Calculated properties

Task: estimate the WC result for L12 PdCu3 (space group Pm-3m) (-2% uniaxial deformation along [111]).
Answer: volume 12.3 Å³ per atom
When unstrained PdCu3 (Pm-3m) is measured, the volume is 12.56 Å³/atom (diffraction).

Q: What does r2SCAN give for Sr2Y3Sn4 (space group P2_1/c)?
A: The field gradient Vzz (Sr) is 2.87 ×10²¹ V/m², the field gradient's asymmetry (Sr) is 0.22, the quadrupole coupling size (Sr) is 21.2 MHz and the highest NQR line (Sr) is 3.52 MHz.

Task: estimate the r2SCAN result for RbNi(CN)2Br (space group I4/mmm).
Answer: electron density of states mass 6.7 m_e, effective density of conduction states at 300 K 4.3e+20 per cm³, distance to the next conduction band of its spin 0.56 eV, hole mass 1.5 m_e, hole density of states mass 3.2 m_e and effective density of valence states at 300 K 1.5e+20 per cm³

Q: What does EAM (force field) give for Ta5Fe (space group P4/mmm) (-2.4% biaxial strain in the (100) plane)?
A: The lowest optical phonon at the zone centre (negative if imaginary) is 58.45 cm⁻¹.

Q: What does r2SCAN give for Ir2GeSi (space group P21/c)?
A: The shear modulus is 87 GPa and the Young's modulus is 229 GPa.

Task: estimate the r2SCAN result for BaGa12O19 (space group P6_3mc).
Answer: density 6.31 g/cm³, energy above competing phases 0 meV/atom and cohesive energy 4.99 eV/atom

Task: estimate the r2SCAN result for Ga5Sn2 (space group C2/m).
Answer: reflectance (450 nm) 81 %, reflectance (550 nm) 81 %, reflectance (633 nm) 78 % and reflectance (650 nm) 78 %

Q: What does HSE06 give for CdZnTe2 (space group Pmc2_1) (+1.5% shear, axes [100] and [001])?
A: The calculated smallest direct gap is 1.809 eV.

Q: What does r2SCAN give for Sr2PdZn2 (space group Amm2)?
A: The volume is 25.9 Å³ per atom.

Task: estimate the HSE06 + SOC result for electrons in Ag5(PO4)Te (space group P4/nmm).
Answer: highest power factor over relaxation time (300 K) 2.2 ×10¹⁰ W/(m K² s), highest power factor over relaxation time (600 K) 6.3 ×10¹⁰ W/(m K² s) and highest power factor over relaxation time (900 K) 11 ×10¹⁰ W/(m K² s)

Q: What does r2SCAN give for Mo2Ni6Ir (space group Fmmm)?
A: The interband ε2 (3 eV) is 22 and the interband ε2 (5 eV) is 8.0.

Q: What does r2SCAN+rVV10 give for Rb2AuO2 (space group I4/mmm)?
A: The sizes of spin moments (with spin-orbit coupling, Au) is 0.23 μB and the sizes of spin moments (with spin-orbit coupling, O) is 0.31 μB.

Q: What does r2SCAN+rVV10 give for Y6PtBi2 (space group P-62m)?
A: The resistivity times mean free path along worst axis is 72.1 ×10⁻¹⁶ Ω m² and the spin polarisation of current is 68 %.

Task: estimate the r2SCAN result for Ni2IrAu (space group P4/mmm).
Answer: sizes of spin moments (with spin-orbit coupling, Ni) 0.65 μB and sizes of spin moments (with spin-orbit coupling, Ir) 0.55 μB

Task: estimate the r2SCAN+U result for Ca2TiWO6 (space group P21/c).
Answer: mean spins with what they induce (W) 2 μB

Task: estimate the r2SCAN result for CrPdPt3 (space group C2/m).
Answer: field gradient Vzz (Cr) -1.12 ×10²¹ V/m², field gradient's asymmetry (Cr) 0.63, quadrupole coupling size (Cr) 4.06 MHz, highest NQR line (Cr) 2.16 MHz and field gradient Vzz (Pd) 1.90 ×10²¹ V/m²